Computed values

When rhombohedral HgGaSbS [R3m, No. 160] is calculated with HSE06, the formation energy is -0.30 eV/atom.
We ran rev-vdW-DF2 on trigonal Al2CuGeO5 [P3m1, No. 156] and found that its formation energy is -1.93 eV/atom.
We ran r2SCAN+rVV10 on YAgNpS4 [Imma] and found that its formation energy is -1.65 eV/atom.
We ran RPA@r2SCAN on tetragonal NbPt2 intermetallic [I4/mmm, No. 139] and found that its formation energy is -0.73 eV/atom.
When orthorhombic rubidium gold selenide RbAuSe [Pmma, No. 51] is calculated with r2SCAN+rVV10, the formation energy is -0.81 eV/atom.
When hexagonal chromium sulfide CrS [P6_3/mmc, No. 194] is calculated with MS-PBEl (remark: not the ground state), the formation energy is -0.54 eV/atom. Experiment gives CrS (phase not stated) a formation enthalpy of -155.64 kJ/mol (298 K).
We ran MACE-MPA-0 (machine-learned potential) on tetragonal SrCaGaSbO6 [I-4, No. 82] and found that its formation energy is -2.37 eV/atom.
When MoSi2O7 [P63/mmc] is calculated with r2SCAN+rVV10, the formation energy is -2.42 eV/atom.
When orthorhombic cesium lead iodide CsPbI3 [Cmcm, No. 63] is calculated with PET-OMat-S (machine-learned potential), the formation energy is -1.17 eV/atom. Measurements on CsPbI3 (Pnma) find a formation enthalpy of -538.9 kJ/mol (solution calorimetry in DMSO).
When monoclinic rubidium yttrium neptunium telluride Rb3YNp2Te6 [C2/m, No. 12] is calculated with r2SCAN+rVV10, the formation energy is -1.51 eV/atom.
When monoclinic CaCmV2O6 [Pc, No. 7] is calculated with r2SCAN+U, the formation energy is -3.05 eV/atom.
When CsN2 [Immm] is calculated with r²SCAN, the formation energy is -0.23 eV/atom.
We ran r²SCAN on orthorhombic Ca2PF [Pmmn, No. 59] and found that its formation energy is -2.41 eV/atom.
We ran r²SCAN on hexagonal Sm3WO6(BO3) [P6_3, No. 173] and found that its formation energy is -3.31 eV/atom.
We ran r²SCAN on tetragonal Sc4Ni3Al16 intermetallic [P4/mmm, No. 123] and found that its formation energy is -0.51 eV/atom.
We ran r²SCAN on orthorhombic Rh5Cd2SiB2 [Pmmm, No. 47] and found that its formation energy is -0.45 eV/atom.
When triclinic TiSeSN3Cl2 [P-1, No. 2] is calculated with LAK (remark: doubtful: it includes the strain energy of another functional's geometry), the formation energy is -0.50 eV/atom.
We ran r2SCAN+rVV10 on orthorhombic BaCaCdPAs [Cmc2_1, No. 36] (remark: doubtful: it includes the strain energy of another functional's geometry) and found that its formation energy is -1.15 eV/atom.
When tetragonal Mg2AgGa9 intermetallic [P4/mmm, No. 123] is calculated with r²SCAN, the formation energy is 0.02 eV/atom.
When monoclinic vanadium fluoride VF4 [C2/c, No. 15] is calculated with r2SCAN+U+rVV10, the formation energy is -2.93 eV/atom. When VF4 (hexagonal) is measured, the formation enthalpy is -1403.3 kJ/mol (298 K).
When triclinic GeCPH6Cl3 [P1, No. 1] is calculated with r2SCAN+rVV10, the formation energy is -0.50 eV/atom.
We ran rSCAN on tetragonal SrAgSn3 intermetallic [I4mm, No. 107] (remark: doubtful: it includes the strain energy of another functional's geometry) and found that its formation energy is -0.32 eV/atom.
When orthorhombic thallium gold sulfide TlAuS2 [Cmcm, No. 63] is calculated with PBEsol (remark: doubtful: it relaxed to a cell whose proportions differ from the given one's by over 8%), the formation energy is -0.15 eV/atom.
When monoclinic Li3NiCoMnO6 [C2, No. 5] is calculated with r2SCAN+D3, the formation energy is -1.94 eV/atom.